Simulation summary

Crystal & Symmetry & Functional & Asymptotic Curie temperature [K] & experiment \\
\hline
2H delafossite CuCrO2 & - & r2SCAN+U & -39 & CuCrO2 (R-3m): Curie-Weiss temperature -211 K (for Cr) \\
ZnNiSiO4 & Cmcm, #63 & r2SCAN+U & -14 & - \\
CoInTiSe3 & P2_1/m, #11 & r2SCAN meta-GGA & -235 & - \\
La5Cu2Al & I4/mcm & r2SCAN meta-GGA & 27 & - \\